CsCl-type CsBr [Pm-3m], at 2 GPa by PET-OMAD-S (machine-learned potential) → mean linear thermal expansion coefficient at 300 K 30.15 10⁻⁶/K, mean Grüneisen parameter at 300 K 1.933, heat capacity at constant pressure at 300 K 51.92 J/(mol K), entropy at 298.15 K 104.94 J/(mol K); vs observed: CsBr (Pm-3m) at ambient pressure: linear thermal expansion coefficient = 47.2 10⁻⁶/K (single crystal), Grüneisen parameter = 1.93 (298.15 K, thermodynamic), heat capacity = 51.8 J/(mol K) (298 K), standard entropy = 113.05 J/(mol K) (298 K)
Nb3V [Fm-3m] by PBEsol → mean linear thermal expansion coefficient at 300 K 7.648 10⁻⁶/K, mean Grüneisen parameter at 300 K 1.679, heat capacity at constant pressure at 300 K 100.12 J/(mol K), entropy at 298.15 K 137.60 J/(mol K)
cubic boron arsenide (BAs), at a pressure of 6 GPa by PBE → mean linear thermal expansion coefficient at 300 K 3.421 10⁻⁶/K, mean Grüneisen parameter at 300 K 0.768, heat capacity at constant pressure at 300 K 33.82 J/(mol K), entropy at 298.15 K 30.92 J/(mol K); vs observed: BAs (F-43m) at ambient pressure: standard entropy = 31.5 J/(mol K) (298 K); BAs (cubic, F-43m) at ambient pressure: Grüneisen parameter = 0.82; BAs (zinc blende, F-43m) at ambient pressure: linear thermal expansion coefficient = 3.6 10⁻⁶/K (300 K, single-crystal XRD plus neutron powder diffraction); BAs (zincblende, F-43m) at ambient pressure: heat capacity = 31.4 J/(mol K) (300 K)
Al4PN3 [P-43m] by PBEsol → mean linear thermal expansion coefficient at 300 K 4.215 10⁻⁶/K, mean Grüneisen parameter at 300 K 0.851, heat capacity at constant pressure at 300 K 140.72 J/(mol K), entropy at 298.15 K 110.24 J/(mol K)
β-brass (CuZn) [Pm-3m] by PBEsol → mean linear thermal expansion coefficient at 300 K 17.82 10⁻⁶/K, mean Grüneisen parameter at 300 K 2.315, heat capacity at constant pressure at 300 K 49.60 J/(mol K), entropy at 298.15 K 72.20 J/(mol K); vs observed: heat capacity = 49.2 J/(mol K) (298 K)
ordered AlSb0.5As0.5 [P-4m2] by PBEsol → mean linear thermal expansion coefficient at 300 K 4.072 10⁻⁶/K, mean Grüneisen parameter at 300 K 0.525, heat capacity at constant pressure at 300 K 45.06 J/(mol K), entropy at 298.15 K 61.32 J/(mol K)
perovskite potassium tantalate (KTaO3) by PBEsol → mean linear thermal expansion coefficient at 300 K 6.681 10⁻⁶/K, mean Grüneisen parameter at 300 K 1.550, heat capacity at constant pressure at 300 K 101.90 J/(mol K), entropy at 298.15 K 109.55 J/(mol K); vs observed: linear thermal expansion coefficient = 6.7 10⁻⁶/K (cubic perovskite, single crystal), Grüneisen parameter = 1.4 (cubic perovskite, 298 K), heat capacity = 100 J/(mol K) (powder, 303.15 K, differential scanning calorimetry)
zinc-blende cadmium selenide (CdSe) [F-43m] by PET-OMAD-S (machine-learned potential) → mean linear thermal expansion coefficient at 300 K 3.264 10⁻⁶/K, mean Grüneisen parameter at 300 K 0.354, heat capacity at constant pressure at 300 K 48.20 J/(mol K), entropy at 298.15 K 86.46 J/(mol K); vs observed: CdSe (P63mc): linear thermal expansion coefficient = 3.8 10⁻⁶/K (300 K), heat capacity = 49.58 J/(mol K) (single crystal, 300 K); CdSe (α, P63mc): standard entropy = 86.76 J/(mol K) (298.15 K, low-temperature calorimetry)
LiH (lithium hydride) [Fm-3m] by PBEsol (remark: doubtful) → mean linear thermal expansion coefficient at 300 K 27.12 10⁻⁶/K, mean Grüneisen parameter at 300 K 1.087, heat capacity at constant pressure at 300 K 27.36 J/(mol K), entropy at 298.15 K 18.026 J/(mol K); vs observed: linear thermal expansion coefficient = 35.2 10⁻⁶/K (NaCl type, 293 K, true coefficient, dilatometry), heat capacity = 27.9 J/(mol K) (298.15 K), standard entropy = 20 J/(mol K) (298.15 K)
sphalerite zinc selenide (ZnSe) by PBEsol → mean linear thermal expansion coefficient at 300 K 7.028 10⁻⁶/K, mean Grüneisen parameter at 300 K 0.787, heat capacity at constant pressure at 300 K 47.52 J/(mol K), entropy at 298.15 K 72.50 J/(mol K); vs observed: linear thermal expansion coefficient = 7.6 10⁻⁶/K (300 K), Grüneisen parameter = 0 (zincblende, low-temperature limit, from thermal expansion), heat capacity = 49 J/(mol K) (polycrystal, CVD), standard entropy = 16.8 cal/(mol K) (298 K)
zinc-blende ZnTe by PBEsol → mean linear thermal expansion coefficient at 300 K 8.204 10⁻⁶/K, mean Grüneisen parameter at 300 K 0.874, heat capacity at constant pressure at 300 K 48.38 J/(mol K), entropy at 298.15 K 81.76 J/(mol K); vs observed: linear thermal expansion coefficient = 8.19 10⁻⁶/K (sphalerite, 300 K), Grüneisen parameter = 0.07 (zincblende, low-temperature limit, from thermal expansion), heat capacity = 51 J/(mol K) (sphalerite, 298 K), standard entropy = 77.8 J/(mol K) (zincblende, 298 K)
Ca2MgC3N6 [C2/m] by PET-OMAD-S (machine-learned potential) → mean linear thermal expansion coefficient at 300 K 10.76 10⁻⁶/K, mean Grüneisen parameter at 300 K 1.081, heat capacity at constant pressure at 300 K 205.4 J/(mol K), entropy at 298.15 K 202.8 J/(mol K)
CsCl-type LiAg [Pm-3m] by PBEsol → mean linear thermal expansion coefficient at 300 K 31.97 10⁻⁶/K, mean Grüneisen parameter at 300 K 1.940, heat capacity at constant pressure at 300 K 47.40 J/(mol K), entropy at 298.15 K 67.46 J/(mol K)
rock-salt rubidium fluoride (RbF) by PBEsol → mean linear thermal expansion coefficient at 300 K 34.53 10⁻⁶/K, mean Grüneisen parameter at 300 K 1.657, heat capacity at constant pressure at 300 K 50.60 J/(mol K), entropy at 298.15 K 80.82 J/(mol K); vs observed: linear thermal expansion coefficient = 27.5 10⁻⁶/K (295 K), Grüneisen parameter = 1.427 (rock salt, 300 K, pulse ultrasonic), heat capacity = 50.72 J/(mol K) (rock salt, 300 K), standard entropy = 18 cal/(mol K) (298 K)
CdO [Fm-3m] by PBEsol → mean linear thermal expansion coefficient at 300 K 12.53 10⁻⁶/K, mean Grüneisen parameter at 300 K 1.931, heat capacity at constant pressure at 300 K 45.70 J/(mol K), entropy at 298.15 K 57.30 J/(mol K); vs observed: linear thermal expansion coefficient = 14 10⁻⁶/K (NaCl type, 300 to 770 K, dilatometer), heat capacity = 43.43 J/(mol K), standard entropy = 54.8 J/(mol K) (monteponite, 298.15 K)
Nb2MoB6 [R-3m] by PET-OMAD-S (machine-learned potential) → mean linear thermal expansion coefficient at 300 K 9.203 10⁻⁶/K, mean Grüneisen parameter at 300 K 2.240, heat capacity at constant pressure at 300 K 154.62 J/(mol K), entropy at 298.15 K 136.17 J/(mol K)
rock-salt CsCl [Fm-3m] by PBEsol → mean linear thermal expansion coefficient at 300 K 36.71 10⁻⁶/K, mean Grüneisen parameter at 300 K 1.634, heat capacity at constant pressure at 300 K 51.88 J/(mol K), entropy at 298.15 K 104.86 J/(mol K); vs observed: CsCl (B2, Pm-3m): linear thermal expansion coefficient = 49.5 10⁻⁶/K (303 to 348 K); CsCl (CsCl type, Pm-3m): Grüneisen parameter = 2.027 (293 K); CsCl (Pm-3m): standard entropy = 101.17 J/(mol K) (298 K); CsCl (sII): heat capacity = 52.5 J/(mol K) (298.15 K)
NaLiSe [F-43m] by PET-OMAD-S (machine-learned potential) → mean linear thermal expansion coefficient at 300 K 23.31 10⁻⁶/K, mean Grüneisen parameter at 300 K 1.135, heat capacity at constant pressure at 300 K 71.58 J/(mol K), entropy at 298.15 K 100.17 J/(mol K)
rock-salt calcium telluride (CaTe) by PET-OMAD-S (machine-learned potential) → mean linear thermal expansion coefficient at 300 K 13.74 10⁻⁶/K, mean Grüneisen parameter at 300 K 1.311, heat capacity at constant pressure at 300 K 49.00 J/(mol K), entropy at 298.15 K 80.64 J/(mol K); vs observed: standard entropy = 80.8 J/(mol K) (298 K)
ordered NaBr0.25Cl0.75 [Pm-3m] by PBEsol → mean linear thermal expansion coefficient at 300 K 38.50 10⁻⁶/K, mean Grüneisen parameter at 300 K 1.677, heat capacity at constant pressure at 300 K 50.82 J/(mol K), entropy at 298.15 K 75.78 J/(mol K)
TaW7 [Im-3m] by PBEsol → mean linear thermal expansion coefficient at 300 K 4.402 10⁻⁶/K, mean Grüneisen parameter at 300 K 1.656, heat capacity at constant pressure at 300 K 192.64 J/(mol K), entropy at 298.15 K 260.16 J/(mol K)
L12 AlCu3 [Pm-3m] by PBEsol → mean linear thermal expansion coefficient at 300 K 14.55 10⁻⁶/K, mean Grüneisen parameter at 300 K 2.030, heat capacity at constant pressure at 300 K 95.92 J/(mol K), entropy at 298.15 K 121.92 J/(mol K); vs observed: AlCu3 (phase not stated): heat capacity = 96.4 J/(mol K) (298 K)
ordered Al0.75In0.25N [Cm] by PBEsol → mean linear thermal expansion coefficient at 300 K 3.237 10⁻⁶/K, mean Grüneisen parameter at 300 K 0.743, heat capacity at constant pressure at 300 K 33.28 J/(mol K), entropy at 298.15 K 27.28 J/(mol K)
Hf4Ni4SnGe3 [P-43m] by PBEsol → mean linear thermal expansion coefficient at 300 K 7.789 10⁻⁶/K, mean Grüneisen parameter at 300 K 1.543, heat capacity at constant pressure at 300 K 283.2 J/(mol K), entropy at 298.15 K 374.2 J/(mol K)